DFT results

Within r²SCAN+rVV10, KHg2SO3Cl3 (Cmc21) is found to have a B/G ratio of 2.38, a longitudinal wave velocity of 2.45 km s⁻¹, a vt of 1.27 km s⁻¹, an average sound velocity of 1.42 km s⁻¹, a Debye characteristic temperature of 153 K and a κph,min of 0.36 W/(m K).

IrTaP3O12 (P1) was studied in r²SCAN, where its B/G ratio equals 1.47, its longitudinal wave velocity equals 5.04 km s⁻¹, its vt equals 3.01 km s⁻¹, its average sound velocity equals 3.33 km s⁻¹, its Debye characteristic temperature equals 418 K and its κph,min equals 1.1 W/(m K).

Within r²SCAN, lanthanum dititanate (C2/m) is found to have a B/G ratio of 3.62, a longitudinal wave velocity of 5.34 km s⁻¹, a vt of 2.40 km s⁻¹, an average sound velocity of 2.71 km s⁻¹, a Debye characteristic temperature of 317 K and a κph,min of 0.87 W/(m K).

AlMnCa2Se5 (Cmc21) was studied in r²SCAN (remark: metallic, and in good metals electrons carry most of the heat), where its B/G ratio equals 2.26, its longitudinal wave velocity equals 4.04 km s⁻¹, its vt equals 2.13 km s⁻¹, its average sound velocity equals 2.39 km s⁻¹, its Debye characteristic temperature equals 247 K and its κph,min equals 0.56 W/(m K).

Within r²SCAN, Ga3La2Si (P-6m2) (remark: metallic, and in good metals electrons carry most of the heat) is found to have a B/G ratio of 1.31, a longitudinal wave velocity of 5.05 km s⁻¹, a vt of 3.10 km s⁻¹, an average sound velocity of 3.42 km s⁻¹, a Debye characteristic temperature of 357 K and a κph,min of 0.77 W/(m K).

Within r²SCAN, Ti2Zr3Si3 (P63/mcm) (remark: metallic, and in good metals electrons carry most of the heat) is found to have a B/G ratio of 1.43, a longitudinal wave velocity of 7.06 km s⁻¹, a vt of 4.25 km s⁻¹, an average sound velocity of 4.70 km s⁻¹, a Debye characteristic temperature of 539 K and a κph,min of 1.3 W/(m K).

Within r²SCAN, post-perovskite RhCaO3 (remark: metallic, and in good metals electrons carry most of the heat) is found to have a B/G ratio of 2.07, a longitudinal wave velocity of 7.09 km s⁻¹, a vt of 3.84 km s⁻¹, an average sound velocity of 4.29 km s⁻¹, a Debye characteristic temperature of 573 K and a κph,min of 1.7 W/(m K). In the lab, RhCaO3 (Cmcm) shows a Debye temperature of 524 K (calorimetric, heat capacity).

Within r²SCAN+U, BaSrInWO6 (C2/c) is found to have a B/G ratio of 2.37, a longitudinal wave velocity of 5.76 km s⁻¹, a vt of 3.00 km s⁻¹, an average sound velocity of 3.35 km s⁻¹, a Debye characteristic temperature of 416 K and a κph,min of 1.1 W/(m K).

SmPd2Ga (Pnma) was studied in r²SCAN (remark: metallic, and in good metals electrons carry most of the heat), where its B/G ratio equals 3.20, its longitudinal wave velocity equals 4.09 km s⁻¹, its vt equals 1.92 km s⁻¹, its average sound velocity equals 2.16 km s⁻¹, its Debye characteristic temperature equals 243 K and its κph,min equals 0.63 W/(m K).

C7H4S3 (C2/c) was studied in r²SCAN+rVV10, where its B/G ratio equals 2.43, its longitudinal wave velocity equals 3.40 km s⁻¹, its vt equals 1.75 km s⁻¹, its average sound velocity equals 1.96 km s⁻¹, its Debye characteristic temperature equals 250 K and its κph,min equals 0.70 W/(m K).

Within r²SCAN, SnInRh4Mg2 (P4/mmm) (remark: metallic, and in good metals electrons carry most of the heat) is found to have a B/G ratio of 1.86, a longitudinal wave velocity of 5.44 km s⁻¹, a vt of 3.04 km s⁻¹, an average sound velocity of 3.39 km s⁻¹, a Debye characteristic temperature of 404 K and a κph,min of 1.0 W/(m K).

Within r²SCAN+rVV10, GaSe (P-6m2) is found to have a B/G ratio of 1.62, a longitudinal wave velocity of 3.40 km s⁻¹, a vt of 1.98 km s⁻¹, an average sound velocity of 2.19 km s⁻¹, a Debye characteristic temperature of 225 K and a κph,min of 0.48 W/(m K). Measurements on GaSe (hexagonal, P63/mmc) find a Debye temperature of 190 K (0 K).